Calculated properties

With DFT-HSE06, we obtain for Bi4 Ce2 Ni1 in P-4m2 a calculated band gap Eg of 0.00 eV.

Calculations on beryllium silicate in R-3 with r²SCAN+D4 yield a calculated band gap Eg of 6.74 eV. When Be2SiO4 (R-3) is measured, the band gap is 8.5 eV (single crystal, 300 K, estimate from VUV reflection and luminescence excitation spectra).

Calculations on titanite-type CaGe2O5 in C2/c (-3% uniaxial strain along [010]) with RS-DDH yield a calculated band gap Eg of 5.83 eV.

Calculations on Ba1 Mg2 O8 Sb2 in R-3 (at the lattice parameters of BaMg2As2O8) with r²SCAN+D3(BJ)-ATM yield a calculated band gap Eg of 2.96 eV.

With GAM, we obtain for Au2 Sc2 Zn3 in C2/m (biaxial ε∥ = -2.4%, (100) plane) a calculated band gap Eg of 0.00 eV.

With DFT-HSE06, we obtain for Be1 Te4 Zn3 in P-43m a calculated band gap Eg of 2.78 eV.

Calculations on Ge2 La6 P1 S3 in C2/m with r²SCAN+rVV10 yield a calculated band gap Eg of 0.00 eV.

With DFT-HSE06, we obtain for WO2(SeO3) in Cc a calculated band gap Eg of 3.68 eV.

With DFT-HSE06, we obtain for Ca2 Np1 S4 in Pbam a calculated band gap Eg of 2.45 eV.

Calculations on C8H9ClN4O in P-1 with DFT-HSE06 yield a calculated band gap Eg of 4.34 eV.

Calculations on Ag1 Br6 Nb1 in R-3 with DFT-HSE06 yield a calculated band gap Eg of 1.84 eV.

With B1WC, we obtain for Al6 As6 Ga1 N1 in Cm (+2.4% uniaxial deformation along [100]) a calculated band gap Eg of 0.99 eV.

With DFT-HSE06, we obtain for In2 Pt5 S6 in P2_1/c a calculated band gap Eg of 0.59 eV.

With DFT-HSE06, we obtain for As2 In5 P2 Sb1 in Cm (-0.8% uniaxial deformation along [100]) a calculated band gap Eg of 0.49 eV.

Calculations on C1 Mo1 N1 Nb1 in Pmm2 with DFT-r2SCAN yield a calculated band gap Eg of 0.00 eV.

With sX-LDA, we obtain for wurtzite CdTe in P63mc (+1% uniaxial strain along [0001]) a calculated band gap Eg of 1.31 eV. In the lab, CdTe (P63mc) shows a band gap of 1.47 eV (film, UV-Vis absorption).

With DFT-HSE06, we obtain for C4H8CuN2O6 in P2_1/c a calculated band gap Eg of 4.32 eV.

With DFT-HSE06, we obtain for Au2 Ir1 Sc1 in P4/mmm a calculated band gap Eg of 0.00 eV.

With DFT-HSE06, we obtain for Al3 Rh2 in I4/mmm a calculated band gap Eg of 0.00 eV.

Calculations on Ga4 S1 Sb2 Sn1 in I-42m (at the lattice parameters of Ga4SnSb2Se) with DFT-HSE06 yield a calculated band gap Eg of 0.45 eV.

With DFT (LDA), we obtain for dinickel boride in I4/mcm (+6.75% shear deformation between [001] and [100]) a calculated band gap Eg of 0.00 eV. As measured, unstrained Ni2B (I4/mcm) has a band gap of 0 eV (metallic, no gap).

Calculations on ScFeOs2Al2 in P-3m1 with DFT-r2SCAN yield a calculated band gap Eg of 0.00 eV.

With PBEsol+DMFT, we obtain for Al5 Co1 Y1 in P4/mmm (under uniaxial strain of +3% in the [100] direction, other dimensions fixed) a calculated band gap Eg of 0.00 eV.

With DFT-HSE06, we obtain for C8H12B2N4O5 in P2_12_12 a calculated band gap Eg of 4.84 eV.